crystal	symmetry	system	theory	average volume per atom [A^3/atom]	measured
InTaS<sub>2</sub>	P-6m2, #187	-	r2SCAN+SOC	20.9	-
antiperovskite K<sub>3</sub>IO	-	-	DFT-r2SCAN	29.8	volume 29.49 Å³/atom (diffraction)
MgAgAs-type PtLuSb	-	-	PET-OMAD-S (machine-learned potential)	22.5	-
MoSi2-type PdTi<sub>2</sub>	I4/mmm, #139	-1.5% biaxial strain in the (001) plane	DFT-PBEsol	15.4	unstrained PdTi2 (I4/mmm): volume 16.00 Å³/atom (diffraction)
TaKO<sub>2</sub>	P-6m2, #187	-	r2SCAN+rVV10	12.4	-
LaOS	C2/m, #12	-	DFT-r2SCAN	19.6	LaOS (Cmce): volume 19.43 Å³/atom (diffraction)
bct In	-	-	DFT-r2SCAN	26.3	volume 26.02 Å³/atom (diffraction)
Ti2InC	P63/mmc	-	DFT-PBEsol	14.7	-
rock-salt HfC	Fm-3m, #225	-	DFT-PBEsol	12.2	-
cubic perovskite CaKF<sub>3</sub>	-	-	PBE0	17.5	-
Ca<sub>3</sub>PCl<sub>3</sub> perovskite	-	-	DFT (LDA)	24.7	volume 26.22 Å³/atom (diffraction)
β-TaON	-	-	DFT-r2SCAN	10.7	volume 10.76 Å³/atom (diffraction)
MoW<sub>2</sub>	I4/mmm, #139	-	EAM (force field)	15.9	-
RbLuS<sub>2</sub>O<sub>8</sub>	P-3m1, #164	-	DFT-r2SCAN	16.8	-
CuRu	P-6m2, #187	-	PET-OMAD-S (machine-learned potential)	12.6	-
MgClF	P4/nmm, #129	-	DFT-r2SCAN	15.5	-